DFT results

According to r²SCAN+rVV10, C7H7N2NdO8 (P-1) has a minimum O–H interatomic distance of 0.98 Å, a minimum C–H interatomic distance of 1.08 Å, a minimum C–O interatomic distance of 1.24 Å, a minimum C–N interatomic distance of 1.33 Å and a minimum Nd–O interatomic distance of 2.45 Å.

According to r2SCAN meta-GGA, AgSi$_{2}$BO$_{6}$ (No. 15) (300 K) has a phonon frequency at 50% of cumulative κ$_{lat}$ (grain size 100 nm) of 196 1/cm and a phonon frequency at 90% of cumulative κ$_{lat}$ (grain size 100 nm) of 447 1/cm.

According to r2SCAN meta-GGA, the barium vanadium oxide Ba$_{3}$V$_{4}$O$_{13}$ (No. 15) has a static k value of 10. As measured, it has a static permittivity of 9.6 (polycrystal, microwave dielectric measurement).

At the HSE06 hybrid DFT level, the thallium iron uranium selenide TlFeUSe$_{3}$ (No. 63) shows a calculated energy gap of 0.0 eV.

At the r²SCAN+rVV10 level, glassy Ti$_{0.85}$W$_{0.08}$Zr$_{0.07}$O$_{2.08}$ (remark: a learned potential made the glass) shows a κ$_{min}$ (Cahill-Pohl, 300 K) of 1.1 W/mK, a Cahill–Pohl κ$_{min}$ in the high-temperature limit of 1.3 W/mK, a longitudinal acoustic velocity of 5.95 km s⁻¹ and a transverse acoustic velocity of 3.13 km s⁻¹.

At the r2SCAN meta-GGA level, the Hf-Pd-Zn compound HfPd$_{2}$Zn (No. 139) shows a Pd quadrupolar coupling magnitude of 69.7 MHz, a highest NQR transition frequency for Pd of 20.9 MHz, an electric field gradient V$_{zz}$ at Zn of -0.67 ×10²¹ V/m², a η$_{Q}$(Zn) of 0.00, a Zn quadrupolar coupling magnitude of 1.98 MHz and a highest NQR transition frequency for Zn of 0.593 MHz.

According to r2SCAN meta-GGA, HoTmO$_{2}$(OH)$_{2}$ (No. 6) has a m$_{e}$*[010] of 0.39 m_e, an effective electron mass along a* of 0.48 m_e and an electron effective mass along the c axis of 0.54 m_e.

At the r2SCAN meta-GGA level, Cu2GeO5 (Pm) (remark: the magnetic order is undecided) shows a maximum local magnetic moment of 0.67 μ_B, a magnetization of 0.05 T and an E(lowest non-FM order) − E(FM) of -47 meV per magnetic atom.

According to r²SCAN+D4, Zn$_{2}$PN$_{3}$ (No. 36) has a unit-cell parameter a of 9.294 Å, a cell length b of 5.427 Å and a lattice constant c of 4.914 Å. Experimentally, it has a = 9.418, b = 5.44, c = 4.948 Å (powder X-ray diffraction, on the paper's own axes).

According to HSE06 hybrid DFT, C$_{14}$H$_{12}$O$_{2}$S$_{2}$ (No. 2) has a calculated energy gap of 4.2 eV.

At the HSE06 hybrid DFT level, C26H12N4S2 (P-1) shows a calculated energy gap of 1.0 eV.

According to r2SCAN meta-GGA, kieserite-type MgSeO$_{4}$·H$_{2}$O (No. 15) (remark: without LO-TO splitting) has a top zone-centre optical mode of 3305 1/cm.

At the HSE06 hybrid DFT level, the rubidium zinc phosphide RbZn$_{4}$P$_{3}$ (No. 123) shows a net magnetization of 0.0 μB/atom.

At the r2SCAN meta-GGA level, the Rb-Au-Pb compound Rb$_{3}$AuPb$_{4}$ (No. 59) shows a minimum Au–Pb interatomic distance of 2.92 Å and a minimum Rb–Au interatomic distance of 3.49 Å.

At the r2SCAN meta-GGA level, Zn2CdHg2Se2Te3 (Cm) shows a m$_{e}$* of 0.05 m_e.

At the r2SCAN meta-GGA level, the V-In-Sn compound V$_{3}$In$_{2}$Sn$_{5}$ (No. 127) shows a V/N of 22 Å³/atom.

At the r²SCAN+SOC level, MnPF (No. 2) shows a magnetic anisotropy energy density of 0.30 MJ/m³ and a magnetic anisotropy energy (MAE) of 0.091 meV per magnetic atom.

At the r2SCAN meta-GGA level, NbV4Mn5 (P4/mmm) shows an average atomic basin volume of niobium from Bader analysis of 17.3 Å³, an average atomic basin volume of vanadium from Bader analysis of 11.5 Å³ and an average atomic basin volume of manganese from Bader analysis of 14.8 Å³.

According to r2SCAN meta-GGA, the magnesium aluminum chromium sulfide MgAlCrS$_{4}$ (No. 74) has a modulus of elasticity in shear of 39 GPa and a modulus of elasticity of 101 GPa.

According to r²SCAN+rVV10 with HSE06 band edges, N$_\text{Se}$ in rock-salt BaSe has a ZPL position for hole capture by a center of charge -1 of 1.74 eV, a Franck-Condon shift d$_{FC}$ for capture of a hole by a center of charge -1 of 0.64 eV, a mean energy of the phonons coupled to hole capture by a centre of charge -1 of 14 meV, a lower bound on the electron–phonon coupling strength (Huang–Rhys S) for hole capture at defect charge -1 of 46.2, a crossing-point barrier for nonradiative multiphonon hole capture by the center in charge state -1 of 0.48 eV and a PL peak position for radiative hole capture by the -1 charge state of 1.10 eV.

At the DFT (PBEsol) level, the Zr-Pt-Zn compound Zr$_{4}$PtZn (No. 65) shows an electronic density of states near the Fermi level (within about 0.2 eV) of 0.724 states/eV per atom, a modulus of rigidity (Hill average) of 40.54 GPa, an E$_{Hill}$ of 110.2 GPa, a Poisson's ratio (Hill) of 0.359, a longitudinal sound velocity v$_{l}$ (polycrystalline) of 4.571 km s⁻¹ and a transverse elastic wave velocity in the polycrystal of 2.144 km s⁻¹.

At the HSE06 hybrid DFT level, FeNiIr2 (I-4m2) shows a calculated energy gap of 0.0 eV.

According to r²SCAN+U+rVV10, the cesium cadmium manganese bromide CsCdMn$_{2}$Br$_{8}$ (No. 147) has a minimum Mn–Br interatomic distance of 2.45 Å, a minimum Cd–Br interatomic distance of 2.76 Å and a minimum Cs–Br interatomic distance of 3.83 Å.

At the HISS level, a sheet of Hf$_{2}$Zr$_{2}$S$_{5}$Te$_{3}$ shows an electronic density of states near the Fermi level (within about 0.4 eV) of 0.079 states/eV per atom.